DFT results

r²SCAN shifted to the HSE06 gap run on Ba2Mn2As2O (No. 12) finished: n(0) = 2.89, optical permittivity ε_opt = 8.34, RI at 589 nm = 3.57, Δn (long-wavelength limit) = 0.067, birefringence at a wavelength of 589 nm = 0.477, direct absorption edge (α = 1 μm⁻¹) = 1.86 eV
HSE06 run on ordered VW0.5Mo0.5 (No. 225), at p = 3 GPa finished: mean atomic volume = 14 Å^3/atom
r²SCAN+rVV10 run on C4H7ClN2Na2O4S (No. 74) finished: mean atomic volume = 11 Å^3/atom; vs measured: volume 11.69 Å³/atom (290 K, diffraction)
r2SCAN run on ReBe22 (No. 227) finished: real part of the dielectric function at 633 nm = 0.48, absorptive part ε_2 of the complex permittivity for 633 nm light = 22
r²SCAN shifted to the HSE06 gap run on PrBi2O4I (No. 123) (remark: 4f levels left out) finished: theoretical absorption onset relative to the band gap = 0.47 eV, direct absorption edge (α = 10 μm⁻¹) = 3.41 eV, 589 nm absorption coefficient due to k-conserving transitions = 0.00 per μm, ideal solar conversion efficiency of a 0.5 micron thick PV cell without phonon-assisted absorption = 9.7 %
r²SCAN+rVV10 run on C14H17F2NO4 (P-1) finished: m*_h (7° off [1−11]) = 31 m0, m*_h (9° off [111]) = 36 m0
r2SCAN run on cubic perovskite LaAlO3 finished: rate of change of the band gap with pressure = 10.2 meV/GPa, theoretical V(dE_g/dV) = -2.16 eV, theoretical direct band gap deformation potential ∂E_g,dir/∂ln V = -1.05 eV, bulk modulus −V(∂P/∂V) = 212 GPa; vs measured: LaAlO3 (rhombohedral perovskite, R-3c): bulk modulus 177 GPa (XRD)
r²SCAN+rVV10 run on C21H44LiN3Si2 (No. 1) finished: elastic modulus c44 = 3.9 GPa, elastic modulus c55 = 5.7 GPa, elastic modulus c66 = 5.6 GPa, elastic modulus c14 = -0.5 GPa, elastic modulus c15 = 0.2 GPa, elastic modulus c16 = 0.4 GPa
HSE06 + spin-orbit coupling run on YSbF8 (No. 11), hole carriers (remark: The holes are so heavy that they may hop rather than move in bands, which the calculation assumes) finished: maximum PF/τ at 300 K = 5.8 ×10¹⁰ W/(m K² s), maximum PF/τ at 600 K = 4.5 ×10¹⁰ W/(m K² s), maximum PF/τ at 900 K = 3.6 ×10¹⁰ W/(m K² s)
r²SCAN+rVV10 run on Ca2YPaSb4 (No. 10) finished: mean atomic volume = 31 Å^3/atom
r2SCAN run on Rh2MoGa (No. 123) finished: mean Bader charge on rhodium atoms = -0.68 e, mean Bader charge on molybdenum atoms = 0.77 e, mean Bader charge on gallium atoms = 0.58 e
r2SCAN run on Ti2PtAgAl2 (No. 187) finished: net magnetic moment μ = 0.3 μB per atom